Computed values

formula & space group & functional & result & experiment \\
\hline
RaAcFe$_2$O$_5$ & #123 & r²SCAN & shear modulus 71 GPa; Young's modulus 182 GPa & - \\
MnNi4 & Immm & r²SCAN & shear modulus 90.1 GPa; Young's modulus 233 GPa; Poisson ratio 0.29; density 8.62 g/cm³; hydrostatic bulk modulus 188 GPa; universal anisotropy index 1.4 & MnNi4 (alloy, Fm-3m): Young's modulus 191 GPa (nanoindentation) \\
TaNi$_2$TeSe$_2$ & #11 & r²SCAN+rVV10 & shear modulus 19.4 GPa; Young's modulus 49.4 GPa; Poisson ratio 0.27; density 7.68 g/cm³; hydrostatic bulk modulus 26.7 GPa; universal anisotropy index 6.7 & - \\
Zr$_3$Mn$_2$Pt & #123 & r²SCAN & shear modulus 27.7 GPa; Young's modulus 75.5 GPa; Poisson ratio 0.36; density 8.59 g/cm³; hydrostatic bulk modulus 90.1 GPa; universal anisotropy index 1.8 & - \\
RbYP4O12 & P21/c & r²SCAN & shear modulus 37 GPa; Young's modulus 94 GPa & - \\
NaNb3O8 & Pmmn & r²SCAN & shear modulus 25.1 GPa; Young's modulus 67.1 GPa; Poisson ratio 0.33; density 4.18 g/cm³; hydrostatic bulk modulus 58.8 GPa; universal anisotropy index 4.9 & - \\
Pd2US4 & I4_1/a, #88 & r²SCAN & shear modulus 25.1 GPa; Young's modulus 69.4 GPa; Poisson ratio 0.38; density 7.02 g/cm³; hydrostatic bulk modulus 95.0 GPa; universal anisotropy index 2.6 & - \\
Rb$_3$BO$_3$ & #167 & r²SCAN & shear modulus 11 GPa; Young's modulus 29 GPa & - \\
Zr$_9$S$_2$ & #141 & r²SCAN & shear modulus 54.2 GPa; Young's modulus 140 GPa; Poisson ratio 0.29; density 6.35 g/cm³; hydrostatic bulk modulus 111 GPa; universal anisotropy index 0.06 & - \\
CaC2 & Immm & r²SCAN & shear modulus 19.6 GPa; Young's modulus 53.3 GPa; Poisson ratio 0.36; density 2.17 g/cm³; hydrostatic bulk modulus 61.2 GPa; universal anisotropy index 8.9 & CaC2 (CaC2-I, tetragonal, I4/mmm): bulk modulus 62 GPa (powder, in situ high-pressure XRD); CaC2 (tetragonal, I4/mmm): density 2.21 g/cm³ \\
Zn$_3$Fe$_8$GaO$_{16}$ & #6 & r²SCAN+U & shear modulus 73.8 GPa; Young's modulus 195 GPa; Poisson ratio 0.32; density 5.35 g/cm³; hydrostatic bulk modulus 185 GPa; universal anisotropy index 0.32 & - \\
Mg$_2$Pd$_3$Zn$_3$ & #47 & r²SCAN & shear modulus 32.8 GPa; Young's modulus 89.6 GPa; Poisson ratio 0.37; density 7.86 g/cm³; hydrostatic bulk modulus 111 GPa; universal anisotropy index 6.4 & - \\